## Hf<sub>2</sub>ZrS<sub>6</sub>, 2D form, isotropic in-plane strain of +1.5%
PBE results
calculated direct band gap: 1.405 eV

## TiOBr [Pmmn]
rev-vdW-DF2 results
net spin moment: 0.00 μB per atom

## SrLaNi10 [P6/mmm], double counting: fixed, kelvin: 600
PBEsol+DMFT at 600 K with a fixed double counting, paramagnetic results
DMFT spectral gap in the paramagnetic state: 0.0 eV
DMFT mass enhancement: 1.8
linear specific-heat coefficient γ (DMFT, per f.u.): 83.0 mJ/(mol K²)
largest long-lived local moment along one axis in paramagnetic DMFT: 0.3 μB
largest equal-time local moment along one axis in DMFT: 1.02 μB

## LiF [Fm-3m]
PBE0@PBE results
calculated direct band gap: 12.29 eV
expt.: band gap = 13.7 eV (single crystal, optical absorption)

## Mg3Pd3GeSb2 [P3m1]
r2SCAN results
smallest principal value of ħω_p: 4.80 eV
solar absorptivity of a planar surface: 29 %
plasmonic quality factor −ε<sub>1</sub>/ε<sub>2</sub> at 633 nm: 3.08
R(633 nm): 81 %
light transmittance τ<sub>v</sub> of a layer of thickness 10 nm under daylight illumination: 81 %
reflectivity difference ΔR between polarisations at λ = 633 nm: 3 points

## LiScIn<sub>2</sub>Cl<sub>6</sub> [Fm-3m]
r²SCAN+rVV10 results
net spin moment: 0.00 μB per atom

## Hf<sub>4</sub>H<sub>7</sub> [P-42m], NM calculation
r2SCAN results
formation energy: -0.53 eV per atom

## Li7Cr2Mn4P6 [P1]
r2SCAN results
net spin moment: 0.00 μB per atom

## Ca<sub>12</sub>Ni<sub>2</sub>Pb<sub>3</sub> [I4/mmm]
r2SCAN results
theoretical density: 3.87 g/cm³
energy relative to competing phases: 48 meV/atom
cohesive energy E<sub>c</sub>: 2.87 eV per atom
electronic density of states at the Fermi level N(E<sub>F</sub>): 0.30 per eV per atom

## LuInGa2O6 [Cm]
r2SCAN results
formation energy: -2.46 eV per atom

## pyrochlore TlNbO<sub>3</sub>
r2SCAN results
highest hole effective mass in any crystal direction: 1.07 m₀
energy separation to the next band at the valence band maximum: 0.00 eV
minimum CB to CB+1 separation ΔE<sub>min</sub> around the CBM: 2.47 eV
minimum splitting between the top two valence bands near the VBM: 0.00 eV
energy separation between the CBM and the opposite-spin conduction band edge: 0.00 eV
depth of the highest opposite-spin valence state below the valence band maximum: 0.00 eV

## HfPd<sub>5</sub> [F-43m], pressurized to 10 GPa
r²SCAN+rVV10 results
calculated band gap: 0.00 eV

## zinc blende AlP, pressurized to 0.5 GPa
GFN1-xTB (tight binding) results
cell volume per atom: 21.3 Å³ per atom

## Li2Ag3H [P-3m1]
optB86b-vdW results
cell volume per atom: 13.8 Å³ per atom

## rock salt RbI
GLLB-SC results
calculated direct band gap: 7.345 eV
expt.: band gap = 5.8 eV

## rock-salt NbC [Fm-3m]
r²SCAN+rVV10 results
fully quasi-harmonic mean linear thermal expansivity at room temperature computed with r2SCAN: 6.4 ppm/°C
r2SCAN phonon-mode CTE compensation ratio −α<sub>neg</sub>/α<sub>pos</sub> at room temperature: 0.0 %
expt.: linear thermal expansion coefficient = 7.02 10⁻⁶/K (NaCl type, 273 to 1273 K)

## ScCu<sub>2</sub>GeSi [I4mm]
r2SCAN results
formation energy: -0.47 eV per atom

## Ni<sub>2</sub>CoO<sub>6</sub> [P-31m]
r²SCAN+rVV10 results
formation energy: -0.97 eV per atom

## α-Sn [Fd-3m], at 4 GPa
AM05 results
N(E) within ~0.2 eV of E<sub>F</sub>: 0.034 states/eV per atom

## LiCoGe<sub>2</sub>O<sub>6</sub> [C2/c]
r²SCAN+U results
formation energy: -1.77 eV per atom

## UB<sub>2</sub>O<sub>6</sub> [C2/c]
HSE06+D3 results
net spin moment: 0.00 μB per atom

## Ti2TaGe2 [Pmc21]
r2SCAN results
theoretical density: 8.72 g/cm³
energy relative to competing phases: 43 meV/atom
cohesive energy E<sub>c</sub>: 5.60 eV per atom
electronic density of states at the Fermi level N(E<sub>F</sub>): 0.46 per eV per atom

## TaNi<sub>3</sub>Al<sub>2</sub> [Cmmm]
r2SCAN results
net spin moment: 0.00 μB per atom

## CmTlPb<sub>2</sub>Po<sub>4</sub> [I-4m2]
r2SCAN results
theoretical density: 9.54 g/cm³
cohesive energy E<sub>c</sub>: 3.11 eV per atom

## rock salt LiCl [Fm-3m], pressurized to 4 GPa
r2SCAN results
hole conductivity effective mass (directional harmonic mean): 1.202 m₀

## Zn<sub>2</sub>Pt<sub>3</sub>O<sub>8</sub> [P6<sub>3</sub>mc], temperature: 300
Boltzmann equation in r²SCAN results
average lattice thermal conductivity at room temperature from the Boltzmann transport equation with r2SCAN: 16.90 W/m-K
smallest principal value of the lattice thermal conductivity tensor at room temperature calculated with the r²SCAN functional: 6.73 W/m-K
κ<sub>ph</sub> anisotropy (most conductive over least conductive direction) at room temperature in r2SCAN: 3.3
r2SCAN average phonon linewidth-to-frequency ratio at room temperature: 0.9 %
wave-like tunneling fraction of the lattice thermal conductivity at room temperature from the Boltzmann transport equation with r2SCAN: 2 %

## Np<sub>2</sub>Zr<sub>3</sub>Si<sub>4</sub> [P6<sub>3</sub>/mcm]
r2SCAN results
formation energy: -0.68 eV per atom

## TlOH [P2<sub>1</sub>]
HSE06 results
calculated band gap: 2.03 eV

## Tl2MgSiSe4 [C2]
r²SCAN+rVV10 results
theoretical density: 5.67 g/cm³
cohesive energy E<sub>c</sub>: 3.50 eV per atom

## CsAcSiS<sub>4</sub> [P2<sub>1</sub>2<sub>1</sub>2<sub>1</sub>]
HSEsol results
calculated band gap: 4.01 eV

## La<sub>2</sub>FePtO<sub>6</sub> [C2/m]
r2SCAN results
theoretical density: 8.23 g/cm³
energy relative to competing phases: 103 meV/atom
cohesive energy E<sub>c</sub>: 5.94 eV per atom

## CrFeNi<sub>2</sub> [I4/mmm], double counting: fixed, kelvin: 600
PBEsol+DMFT at 600 K with a fixed double counting, paramagnetic results
DMFT spectral gap in the paramagnetic state: 0.0 eV
long-time μ<sub>loc</sub> (DMFT): 1.8 μB
instantaneous local moment (DFT+DMFT): 2.65 μB